DFT-r2SCAN predicts that orthorhombic La2PdSn6 in Amm2, no. 38 has an occupation n_5d per La atom of 2.2, an E_F-referenced center of mass of the occupied La 5d partial DOS of -2.14 eV, an occupation n_4f per La atom of 0.1, an E_F-referenced center of mass of the occupied La 4f partial DOS of -1.51 eV, an occupation n_4d per Pd atom of 9.3 and an E_F-referenced center of mass of the occupied Pd 4d partial DOS of -3.64 eV.
optB88-vdW gives filled skutterudite PrRu4P12 an a of 8.138 Å. Experiment gives it a = 8.042 Å (filled skutterudite, 300 K, synchrotron diffraction).
DFT-r2SCAN predicts that AuSn2P in R-3m has a plasma frequency of 7.17 eV, an rms electron group velocity at E_F of 12.2 ×10⁵ m/s, a resistivity–mean free path product (ρλ) of 12.2 ×10⁻¹⁶ Ω m², an ω_p,min of 7.06 eV, a max. plasma freq. of 7.38 eV and a ρλ along the most favorable axis of 11.6 ×10⁻¹⁶ Ω m².
r2SCAN+U+rVV10 gives monoclinic CsLiMoBr6 in C2, no. 5 an enthalpy of formation of -1.19 eV per atom.
DFT-r2SCAN predicts that BeB2O4 in P-1 has a mass density of 3.16 g/cm^3, an E_hull (compound itself excluded from the hull) of 20 meV per atom and a cohesive energy per atom of 6.62 eV per atom.
DFT-r2SCAN gives monoclinic AlB12C2 in Cm, no. 8 (absolute temperature 300 K) a phonon frequency below which 50% of the heat is carried for a grain size of 100 nm of 248 cm-1 and a phonon frequency below which 90% of the heat is carried for a grain size of 100 nm of 453 cm-1.
DFT-r2SCAN gives Ba3CaPa2O9 in P-3m1 a m* of holes parallel to the (001) plane of 2.2 m_0 and a m_h* along c of 1.3 m_0.
DFT-HSE06 gives interstitial Fe in amorphous Ta2O5 (mean over sites) (remark: this method failed its lab check; a learned potential made the glass; only 1 of 6 sites gave a value) an effective on-site correlation energy U at charge +1 of 0.75 eV.